Task: estimate the r²SCAN result for tetragonal yttrium dicarbide.
Answer: superconducting gap Δ 0.48 meV, relative spread of the superconducting gap 22 %, London penetration depth λL 35 nm, superconducting coherence length 290 nm, renormalized Sommerfeld coefficient γ0(1 + λep) 2.7 mJ/(K² mol of formula units) and spin-summed density of states at the Fermi energy 0.25 per eV per atom
Experimentally, it has a Sommerfeld coefficient of 2.79 mJ/(mol K²) (by heat capacity).

Task: estimate the PBEsol result for stannite-type copper zinc tin selenide (Cu2ZnSnSe4).
Answer: lowest optical phonon frequency at Γ (imaginary shown as negative) 54.79 cm-1, coefficient of linear expansion at 300 K averaged over the three principal axes 7.423 ppm/K, heat-capacity-weighted average of the mode Grüneisen parameters at 300 K 0.848, isobaric heat capacity at 300 K 191.44 J/(mol K) and entropy at 298.15 K 306.88 J/(mol K)
As measured, Cu2ZnSnSe4 (I-4) has a linear thermal expansion coefficient of 11.3 10⁻⁶/K (300 to 773 K, high-temperature powder XRD).

Task: estimate the r²SCAN result for FePt3Sb8 (P2/m).
Answer: E above hull 32 meV/atom, cohesive energy (E_coh) 3.87 eV atom⁻¹, density of states at the Fermi energy 0.21 per eV per atom, bare Sommerfeld coefficient 5.9 mJ/(mol K²), density 9.64 g/cm3 and ΔHf (incl. SOC) -0.359 eV atom⁻¹

Task: estimate the r²SCAN result for BaGaMg2Rh (P4/mmm, #123).
Answer: E above hull 12 meV/atom, cohesive energy (E_coh) 3.19 eV atom⁻¹, density of states at the Fermi energy 0.38 per eV per atom, bare Sommerfeld coefficient 4.45 mJ/(mol K²) and density 4.77 g/cm3

Q: What does PBEsol+DMFT give for the (0001) facet of AuCo2Sc4 (R-3m, #166) (7.1 Å thin film)?
A: The electronic specific heat coefficient Cel/T is 16.604 mJ/(mol K²).

Q: What does r²SCAN give for the Pd3In crystal?
A: The volume change on formation from the elements is -10.1 %, the enthalpy of formation is -197.6 kJ/mol, the energy above the convex hull of competing phases is -30.8 kJ/mol, the Young's modulus (Y) is 141 GPa, the bulk modulus B is 161 GPa and the shear modulus G is 52 GPa.

Task: estimate the r2SCAN+rVV10 result for a-Si0.63Mg0.37O0.99N0.43 (remark: a learned potential made the glass).
Answer: vibrational contribution to the entropy at 300 K 1.62 k_B per atom and zero-point energy (ZPE) 96.7 meV/atom

Q: What does PBEsol+DMFT give for AgCLa2Ru (P4/mmm, #123)?
A: The electronic specific heat coefficient Cel/T is 7.170 mJ/(mol K²).

Task: estimate the r2SCAN+rVV10 result for Ba4Bi3 (I-43d, #220).
Answer: E above hull 22 meV/atom, cohesive energy (E_coh) 3.53 eV atom⁻¹, density of states at the Fermi energy 1.05 per eV per atom, bare Sommerfeld coefficient 17.36 mJ/(mol K²), density 6.57 g/cm3 and ΔHf (incl. SOC) -1.193 eV atom⁻¹

Task: estimate the r2SCAN+rVV10, harmonic, at constant volume result for ordered ZnSe0.25S0.75 (P-43m, #215).
Answer: harmonic vibrational heat capacity at 298 K calculated with r2SCAN 45.4 J/(mol K)

Task: estimate the r²SCAN result for Cu2Ho2In (P4/mbm, #127).
Answer: E above hull 0.0 meV/atom, density of states at the Fermi energy 0.75 per eV per atom, bare Sommerfeld coefficient 8.90 mJ/(mol K²) and density 9.27 g/cm3

Task: estimate the PBEsol+DMFT result for Ti2WPt3 (P3m1) (at 12 GPa).
Answer: electronic specific heat coefficient Cel/T 21.480 mJ/(mol K²)